First-principles data

NaCl-type SnAs, at 3 GPa; DFT (r2SCAN); resistivity at 300 K 7.3 μΩ cm [observed: SnAs (Fm-3m) at ambient pressure: resistivity 50 μΩ cm (298 K)]
HfIr6Ga (space group Fm-3m, cubic); DFT (r2SCAN); volume 14.8 Å³/atom
LuCuS2 (space group P3m1); hybrid DFT (HSE06); theoretical band gap 2.41 eV
LiAg2Al (space group Fm-3m); DFT-PBEsol; elastic constant C44 63.71 GPa; Poisson's ratio (Hill average) 0.310; longitudinal speed of sound in a polycrystal 4.474 km/s; transverse speed of sound in a polycrystal 2.346 km/s; elastic Debye temperature 315.7 K
K2ZnF4 (space group Pbam); DFT (r2SCAN); volume 15.5 Å³/atom [observed: K2ZnF4 (I4/mmm): volume 15.42 Å³/atom (diffraction)]
Ba2Ag6Al11 (space group R-3m, rhombohedral); DFT (r2SCAN); magnetic moment 0.00 μB/atom
GaB2N2P (space group I-4m2, tetragonal); DFT (r2SCAN); elastic constant C13 132.3 GPa; elastic constant C33 431.1 GPa; elastic constant C44 197.7 GPa; Poisson's ratio (Hill average) 0.188; Vickers hardness (empirical estimate) 25.67 GPa; longitudinal speed of sound in a polycrystal 10.12 km/s
α-B (space group R-3m, rhombohedral); DFT (r2SCAN); density 2.48 g/cm³; energy above competing phases 0 meV/atom; cohesive energy 6.19 eV/atom [observed: B (phase not stated): cohesive energy 5.81 eV per atom; B (β, R-3m): density 2.3 g/cm³]
zinc blende BeSe (space group F-43m, cubic); DFT-PBEsol; bulk modulus 81 GPa [observed: bulk modulus 92.2 GPa (zinc blende (B3), powder, 300 K)]
ordered chalcopyrite ZnSnP2; HSE06@PBE; theoretical band gap 1.67 eV [observed: band gap 1.69 eV (295 K, band-to-band photoluminescence)]
ZrPdBi (space group F-43m, cubic); DFT (r2SCAN); share of sunlight that a flat surface absorbs 54 %; plasmonic quality −ε1/ε2 at 633 nm 0.00; reflectance at 633 nm 42 %; transmittance of daylight through a film 10 nm thick 28 %
CuGaF6 (space group P42nm), element: Li; DFT (r2SCAN); mean voltage of filling it with Li 5.58 V; capacity on filling it with Li 105 mAh/g
ClOF3 (space group Cm, monoclinic); derived from diffusion Monte Carlo on cohesion (with LDA's fixed nodes, against r2SCAN+rVV10); lowering of the cohesive energy by diffusion Monte Carlo 0.40 eV per atom
NaNb2CS2 (space group P-3m1, trigonal); DFT-PBEsol; resistivity at 300 K 59.9 μΩ cm
IrAgNiAl3 (space group P4mm, tetragonal); PET-OMat-S (machine-learned potential); lowest optical phonon at the zone centre (negative if imaginary) 61.13 cm⁻¹
CoMnIn2O6 (space group P2_1/c, monoclinic), element: Mn; PBEsol+U+V; mean U by linear response 7.57 eV; mean V to the ligands by linear response 1.05 eV; d share of the valence-band top by PBEsol+U+V 11 %
zinc blende CdTe, +3% [001] uniaxial strain, lateral dimensions fixed; DFT (r2SCAN); hole mass (harmonic mean over directions) 0.198 m_e; energy relative to the unstrained cell 4.979 meV/atom; uniaxial stress, positive in tension 1.499 GPa [observed: unstrained CdTe (F-43m): hole mass 0.72 m_e]
KLi2SbS4 (space group I-42m, tetragonal); DFT (r2SCAN); volume 24.0 Å³/atom
RbSnS4 (space group P2_1/c, monoclinic); r2SCAN+rVV10; magnetic moment 0.00 μB/atom
rhombohedral Sb2Se3 (space group R-3m, rhombohedral); r2SCAN+D4; magnetic moment 0.00 μB/atom
La2O2(CO3) (space group Cm, monoclinic); r2SCAN+rVV10; density 5.49 g/cm³; energy above competing phases 51 meV/atom; cohesive energy 6.84 eV/atom
D022 TiAl3, -0.8% axial strain in the [001] direction; DFT-PBEsol; lowest optical phonon at the zone centre (negative if imaginary) 206.0 cm⁻¹; resistivity from phonons at 300 K (in the basal plane) 9.930 μΩ cm; resistivity from phonons at 300 K (along c) 10.50 μΩ cm; electron-phonon coupling constant λ 0.163; electrons' mean free path at 300 K 15.06 nm [observed: TiAl3 (I4/mmm): resistivity 20 μΩ cm (film, approximate value)]
Ba2LaVO6 (space group Cmc2_1, orthorhombic), spin-restricted; DFT (r2SCAN); formation energy -3.21 eV/atom
YPtSb (space group F-43m, cubic); r2SCAN+rVV10; theoretical band gap 0.55 eV [observed: band gap 0.16 eV (high-temperature resistivity)]